DFT results

DFT-LDA run on CaCo2Sn2 (space group No. 139) finished: D(E) averaged from about 0.2 eV below to about 0.2 eV above EF = 0.659 states/eV per atom
DFT (r2SCAN) run on fluorite-type NiSi2, -0.75% biaxial strain in the (110) plane finished: D(E) averaged from about 0.2 eV below to about 0.2 eV above EF = 0.271 states/eV per atom, mean Fermi velocity ⟨vF⟩ = 6.552 10⁵ m/s, direction-averaged ωp = 5.353 eV, direction-averaged resistivity scaling figure of merit (ρ0λ) = 13.71 10⁻¹⁶ Ω m², E_strain = 1.395 meV atom⁻¹, mean in-plane normal stress in the tension-positive convention = -2.318 GPa; vs experiment: unstrained NiSi2 (Fm-3m): plasma energy = 4.6 eV
rSCAN run on Al5Ni4Pt (space group No. 83), -3% biaxial strain in the (001) plane finished: D(E) averaged from about 0.2 eV below to about 0.2 eV above EF = 0.384 states/eV per atom
DFT-LDA run on RuNiCuAl2 (space group I4mm) finished: D(E) averaged from about 0.2 eV below to about 0.2 eV above EF = 0.433 states/eV per atom
DFT (r2SCAN) run on Hf3MoRu2 (space group P4/mmm), (110) surface, 4.5 Å film finished: D(E) averaged from about 0.2 eV below to about 0.2 eV above EF = 0.788 states/eV per atom
hybrid DFT (HSE06) run on Rb2InBi (space group Cmcm) finished: D(E) averaged from about 0.2 eV below to about 0.2 eV above EF = 0.678 states/eV per atom
TM run on TaGe (space group I41md) finished: D(E) averaged from about 0.2 eV below to about 0.2 eV above EF = 0.854 states/eV per atom, mean Fermi velocity ⟨vF⟩ = 2.304 10⁵ m/s
AM05 run on α-IrV, +1.2% uniaxial strain along [010] finished: D(E) averaged from about 0.2 eV below to about 0.2 eV above EF = 0.693 states/eV per atom, mean Fermi velocity ⟨vF⟩ = 2.598 10⁵ m/s